Computed values

Crystal  Symmetry  System  Method  Remark  Result  experimental value
Ga2Al2B3P7  I-4m2  same cell size and shape as Ga2Al2B3As7  r2SCAN0+SOC  -  theoretical smallest direct gap 2.511 eV  -
tetragonal CsPbBr3  -  (001) plane strained biaxially by +1.2%  DD-RSH-CAM  -  theoretical smallest direct gap 3.293 eV  -
Al3P2As  Imm2  -  DFT-LDA  -  theoretical smallest direct gap 1.485 eV  -
BaSrMgMoO6  F-43m  -  HSE06 hybrid DFT  -  theoretical smallest direct gap 3.503 eV  -
CN  Pnnm  biaxially strained by +1% in the (010) plane, cell otherwise fixed  HSE06 hybrid DFT  -  theoretical smallest direct gap 5.851 eV  -
PdN2O6  P21/c  sheet, 1 layer  HSE06 hybrid DFT  -  theoretical smallest direct gap 3.653 eV; hole mass (harmonic mean over directions) 2.760 m_e  -
Sr2Zn3CdO6  C2  same cell size and shape as Ba2Zn3CdO6  evGW0@r2SCAN  -  theoretical smallest direct gap 2.388 eV  -
Ga2AlP2Sb  P3m1  under 3 GPa pressure  HSE06 hybrid DFT  -  theoretical smallest direct gap 0.672 eV  -
Ga3Al2P2Sb3  R3m  -0.5% biaxial strain in the (0001) plane  AM05  -  theoretical smallest direct gap 0.274 eV  -
Pb4CdS2Se3  R3m  at 4 GPa  r2SCANh  -  theoretical smallest direct gap 0.907 eV  -
Ga4AlP2As3  R3m  (0001) plane strained biaxially by -3%  HSE06 hybrid DFT  -  theoretical smallest direct gap 2.030 eV; energy relative to the unstrained cell 24.10 meV/atom; mean in-plane stress, positive in tension -6.143 GPa  -
(11-20) Ga5N2PAs2 surface  R3m  5.5 Å slab  DFT (PBEsol)  doubtful: the cell's symmetry or starting geometry may have kept it from a lower structure  theoretical smallest direct gap 0.530 eV  -
MgPbSSe  R3m  uniaxially strained by +1.2% along [0001]  DFT-LDA  -  theoretical smallest direct gap 1.073 eV  -
wurtzite GaN  P63mc  -1.2% uniaxial strain along [11-20]  HSE06 hybrid DFT  -  theoretical smallest direct gap 3.225 eV; energy relative to the unstrained cell 1.554 meV/atom; uniaxial stress, positive in tension -3.807 GPa  unstrained GaN (wurtzite, P63mc): band gap 3.45 eV (298 K)
Ga2SSe2  Imm2  (001) plane strained biaxially by +1%  DFT-LDA  -  theoretical smallest direct gap 1.161 eV  -
CaBi2O6  P-31m  -  HSE06 hybrid DFT  -  theoretical smallest direct gap 3.082 eV  -
AgIn4I5  R-3m  -  PBEsol0  -  theoretical smallest direct gap 2.094 eV; shear modulus (Hill average) 4.86 GPa; Young's modulus (Hill average) 13.53 GPa; elastic constant C11 24.08 GPa; elastic constant C12 18.64 GPa; elastic constant C13 18.84 GPa  -
Hf3ZrO8  P-4m2  (001) plane strained biaxially by -1%  DFT-LDA  -  theoretical smallest direct gap 4.371 eV  -
β-PbO  Pbcm  (100) plane strained biaxially by +0.5%  HSE12  -  theoretical smallest direct gap 3.570 eV  unstrained PbO (P4/nmm): smallest direct gap 2.84 eV (300 K, optical absorption)
ZnCN2  P6_3/mmc  -  GW (G0W0@HSE06)  -  theoretical smallest direct gap 4.186 eV  -
Pb4STe3  P4/mmm  uniaxially strained by +1% along [001]  WC  -  theoretical smallest direct gap 0.211 eV  -
AlSb  P4_2/mnm  same cell size and shape as GaSb  GW (G0W0@HSE06)  -  theoretical smallest direct gap 1.832 eV  unstrained AlSb (phase not stated): smallest direct gap 2.3 eV (298 K, at zone centre)
3R-AgInO2  -  -  HSE06 hybrid DFT  -  theoretical smallest direct gap 2.523 eV  smallest direct gap 3.0 eV (3-layer polytype, powder, diffuse reflectance)
HfTi2SiO8  Cmm2  (100) surface, 9.6 Å film  rMS-RPBEl  -  theoretical smallest direct gap 1.584 eV  -